With DFT (r2SCAN), we obtain for orthorhombic Ta2Au [Fmmm] an energy of formation of -0.12 eV per atom.
Calculations on a Ca dopant on a Pd site (site 2 of 2) in TiAl3-type Pd3In [I4/mmm] (1 out of 24) with DFT (LDA) (remark: doubtful: it includes the strain energy of another functional's geometry) yield a substitution energy of -0.36 eV.
Calculations on YBiS [P4/nmm] with r²SCAN+rVV10 yield a reflectance (450 nm) of 34 %, a reflectance (550 nm) of 35 %, a reflectance (633 nm) of 67 % and a reflectance (650 nm) of 68 %.
Calculations on p-type carriers in cubic MoZn7 [Fm-3m] with r²SCAN + spin-orbit coupling (remark: The undoped crystal's own electrons and holes change the coefficient by 10 μV/K or more up to 10²¹ per cm³ at 300 K, up to 10²¹ at 600 K and up to 10²¹ at 900 K, and the second set's often at heavier doping and lower temperature too. Those values hang on the overlap, and on giving electrons and holes the same relaxation time. HSE06 gives these bands no gap) yield a Seebeck coefficient at 900 K (doping 1e+18 per cm³) of 4 μV/K, a Seebeck coefficient at 900 K (doping 1e+19 per cm³) of 4 μV/K, a Seebeck coefficient at 900 K (doping 1e+20 per cm³) of 4 μV/K and a Seebeck coefficient at 900 K (doping 1e+21 per cm³) of 4 μV/K.
Calculations on monoclinic Sc4CS [C2/m] with DFT (r2SCAN) yield an electrons per atom (filled shells, Sc 3d) of 1.8, a band centre from the Fermi level (filled shells, Sc 3d) of -1.92 eV, an electrons per atom (filled shells, C 2p) of 3.5, a band centre from the Fermi level (filled shells, C 2p) of -2.55 eV, an electrons per atom (filled shells, S 3p) of 4.7 and a band centre from the Fermi level (filled shells, S 3p) of -5.29 eV.
Calculations on tetragonal silver tetrachlorogallate [I-4] with r²SCAN+rVV10 yield a band centre from the valence band top (filled shells, Cl 3p) of -2.26 eV.
With DFT (r2SCAN), we obtain for cubic Hf4Ir7Ga6 [Im-3m] a states at Fermi level with spin-orbit coupling of 0.65 per eV per atom.
Calculations on rhombohedral scandium(III) chloride [R-3] with r²SCAN+rVV10 yield an exfoliation energy of 10.9 meV/Å², an exfoliation energy of 48 meV/atom, a layer ionisation energy of 8.54 eV, a layer electron affinity of 4.22 eV and a layer thickness between outermost nuclei of 2.83 Å.
Calculations on CuAu-type NbIr with r²SCAN0 yield a volume of 15.6 Å³ per atom. Experimentally, it has a volume of 15.67 Å³/atom (diffraction).
With DFT (r2SCAN), we obtain for rhombohedral Ta3In2S6 [R32] a volume of 22.4 Å³ per atom.
Calculations on a Fe dopant on a Rh site in cubic Hf2RuRh [Fm-3m] (1 out of 8) with DFT (r2SCAN) (remark: doubtful) yield a density of states within about 0.4 eV of the Fermi level of 0.629 states/eV per atom, a net spin moment of the cell of 2.214 μB and a largest spin moment on one atom of 1.886 μB.
With r²SCAN+D3(BJ)-ATM, we obtain for rhombohedral NaIF6 [R-3] a volume of 13.7 Å³ per atom.